Computed values

Formula & Space group & Case & Theory & Average volume per atom [Å3/atom] & experimental value \\
\hline
Sc4AsTe4 & C2/m & - & PET-OMat-S (machine-learned potential) & 26.6 & - \\
Ni$_{2}$MnSb & #221 & -2.4% biaxial strain in the (001) plane & MACE-MPA-0 (machine-learned potential) & 14.4 & unstrained Ni2MnSb (Fm-3m): volume = 13.50 Å³/atom (diffraction) \\
Fr$_{2}$AsOF$_{5}$ & #107 & - & PET-MAD-S 1.6 (machine-learned potential) & 21.1 & - \\
gamma-molybdenum monocarbide & #187 & -2% biaxial strain in the (0001) plane & HSE06 & 9.8 & - \\